sanmartinite (ZnWO4)
functional: HSE06
a-axis length: 4.704 Å
b-axis lattice constant: 5.743 Å
c lattice constant: 4.930 Å
theoretical density: 7.812 g/cm3
mean distance to the closest neighbouring atom: 1.870 Å
interaxial angle β in the conventional cell: 90.76 °
experiment: a = 4.693, b = 5.721, c = 4.928 Å (diffraction, on the paper's own axes), density 7.8 g/cm³ (experimental density)

orthorhombic WAu3 in Pmmn, No. 59, [010] axis strained uniaxially by +1.5%
functional: r²SCAN
a-axis length: 4.643 Å
b-axis lattice constant: 6.096 Å
c lattice constant: 4.795 Å
theoretical density: 18.96 g/cm3
mean distance to the closest neighbouring atom: 2.764 Å
minimum first-shell distance around W: 2.780 Å

monoclinic Fe2Pt3Ni2 in Cm, No. 8, biaxially strained by -1% in the (010) plane
functional: PBEsol
a-axis length: 8.613 Å
b-axis lattice constant: 2.695 Å
c lattice constant: 7.708 Å
theoretical density: 15.16 g/cm3
mean distance to the closest neighbouring atom: 2.517 Å
minimum first-shell distance around Fe: 2.436 Å

RbGeF2Cl in P21/m
functional: r²SCAN
a-axis length: 5.562 Å

trigonal KSrRhF6 in P312, No. 149, biaxially strained by +1% in the (11-20) plane
functional: r²SCAN
a-axis length: 5.870 Å
c lattice constant: 5.095 Å
theoretical density: 3.795 g/cm3
mean distance to the closest neighbouring atom: 2.105 Å
minimum first-shell distance around K: 2.509 Å
largest K–ligand distance in the first coordination shell: 2.516 Å

monoclinic CaGe4O9 in C2, No. 5, biaxially strained by +0.5% in the (010) plane
functional: r²SCAN
a-axis length: 7.244 Å
b-axis lattice constant: 11.07 Å
c lattice constant: 4.739 Å
theoretical density: 4.621 g/cm3
mean distance to the closest neighbouring atom: 1.804 Å
minimum first-shell distance around Ca: 2.385 Å
experiment: unstrained CaGe4O9 (hexagonal): density 4.61 g/cm³

defect chalcopyrite HgGa2S4
functional: r2SCAN+rVV10
a-axis length: 5.544 Å
c lattice constant: 10.194 Å
experiment: a = 5.507, c = 10.23 Å (defect chalcopyrite, 298 K)

rhombohedral MgGa2HfO6 in R3, No. 146
functional: HSE06
a-axis length: 5.135 Å
c lattice constant: 13.78 Å
theoretical density: 6.939 g/cm3
mean distance to the closest neighbouring atom: 1.948 Å

cubic TaGe in F-43m, No. 216
functional: r²SCAN
a-axis length: 5.813 Å
theoretical density: 8.574 g/cm3
mean distance to the closest neighbouring atom: 2.517 Å
average bond length from Ta to its 4 closest atoms: 2.517 Å

orthorhombic ordered CdSe0.5Te0.5 in Pmc2_1, No. 26, S_Se defect, substituted fraction x = 1/8
functional: r²SCAN
a-axis length: 4.480 Å
b-axis lattice constant: 7.735 Å
c lattice constant: 7.319 Å
average distance from the dopant site to its 4 nearest neighbors: 2.577 Å
atomic volume change ΔΩ/Ω_0: -0.769 %

monoclinic SeOCl2 in P2_1/m, No. 11, at 1 GPa
functional: r2SCAN+D3(BJ)
a-axis length: 4.088 Å
b-axis lattice constant: 10.31 Å
c lattice constant: 4.313 Å
theoretical density: 3.037 g/cm3
mean distance to the closest neighbouring atom: 1.927 Å
minimum first-shell distance around Se: 1.610 Å

tetragonal MnAgZnIn in P4mm, No. 99, [110] axis strained uniaxially by -0.75%
functional: r²SCAN
a-axis length: 3.087 Å
c lattice constant: 7.082 Å
theoretical density: 8.443 g/cm3
mean distance to the closest neighbouring atom: 2.717 Å
minimum first-shell distance around Ag: 2.719 Å
largest Ag–ligand distance in the first coordination shell: 3.121 Å